Simulation summary

Compound	Space group	experiment	Method	Result
AsSeI	P21/c, No. 14	-	HSE06	calculated minimum direct energy gap 2.12 eV
orthorhombic GeS	Pnma, No. 62	smallest direct gap 1.59 eV (single crystal, 295 K, photoreflectance), band gap 1.56 eV (orthorhombic layered alpha-GeS, 300 K, optical absorption)	HSE06	calculated minimum direct energy gap 1.70 eV; calculated fundamental gap including spin–orbit effects 1.69 eV
Zn2P2S6	R-3	Zn2P2S6 (C2/m): optical gap 3.4 eV	HSE06	calculated minimum direct energy gap 3.60 eV; calculated fundamental gap including spin–orbit effects 3.23 eV
Rb2Mg3GeP4	C222, No. 21	-	r2SCAN+rVV10	calculated minimum direct energy gap 1.60 eV
Cs2TlWF6	Fm-3m, No. 225	-	r2SCAN+U	calculated minimum direct energy gap 3.32 eV; calculated fundamental gap including spin–orbit effects 2.84 eV
Ni5ZrO4(BO3)2	Pmc21, No. 26	-	HSE06	calculated minimum direct energy gap 2.97 eV
Pt2In2O7	Fd-3m, No. 227	-	HSE06	calculated minimum direct energy gap 3.83 eV; calculated density 9.87 g/cm³; formation energy ΔE_cp relative to the most competing phases -106 meV atom⁻¹
RbHSeO4	P1, No. 1	-	HSE06	calculated minimum direct energy gap 5.95 eV; calculated fundamental gap including spin–orbit effects 5.95 eV
NaGaSn2N4	I-42m, No. 121	-	HSE06	calculated minimum direct energy gap 1.58 eV; calculated fundamental gap including spin–orbit effects 1.57 eV
BaCa2S3	P-3m1, No. 164	-	HSE06	calculated minimum direct energy gap 3.60 eV; calculated fundamental gap including spin–orbit effects 2.98 eV
KNa5AlAs3	P-1, No. 2	-	r2SCAN	calculated minimum direct energy gap 1.25 eV
AgFeMo2O8	C2/c	-	HSE06	calculated minimum direct energy gap 2.90 eV
Mn6O5F7	C2, No. 5	-	HSE06	calculated minimum direct energy gap 0.74 eV
Li2PaNpN4	I-4m2	-	HSE06	calculated minimum direct energy gap 2.13 eV
ordered GaSb0.25As0.75	P-43m, No. 215	GaSb0.25As0.75 (alloy, F-43m): band gap 1.08 eV (film, 300 K, photoemission)	HSE06	calculated minimum direct energy gap 0.83 eV; calculated fundamental gap including spin–orbit effects 0.67 eV; calculated E_g^dir (with SOC) 0.67 eV
Cs4PdP2S8	P-1, No. 2	-	HSE06	calculated minimum direct energy gap 3.00 eV; calculated fundamental gap including spin–orbit effects 2.87 eV
C20H36N4O4P2S4	P-1, No. 2	-	HSE06	calculated minimum direct energy gap 3.58 eV; calculated fundamental gap including spin–orbit effects 3.40 eV
ZnSiO3	R-3, No. 148	-	HSE06	calculated minimum direct energy gap 4.91 eV
Cs2Mg2BiSb	P4mm, No. 99	-	HSE06	calculated minimum direct energy gap 1.33 eV; calculated fundamental gap including spin–orbit effects 0.76 eV; calculated E_g^dir (with SOC) 0.87 eV
C11H19NO4	P1, No. 1	-	r2SCAN+rVV10	calculated minimum direct energy gap 5.12 eV
KTl2VO4	Pmn21	-	HSE06	calculated minimum direct energy gap 2.88 eV; calculated fundamental gap including spin–orbit effects 2.60 eV; calculated E_g^dir (with SOC) 2.79 eV
Cu2CdSiSe3S	Cm, No. 8	-	HSE06	calculated minimum direct energy gap 1.69 eV; calculated fundamental gap including spin–orbit effects 1.65 eV; calculated density 5.10 g/cm³; formation energy ΔE_cp relative to the most competing phases 6 meV atom⁻¹
TlCuPaS3	Cmcm, No. 63	-	HSE06	calculated minimum direct energy gap 2.26 eV
Si(BO3)F	R3, No. 146	-	HSE06	calculated minimum direct energy gap 8.27 eV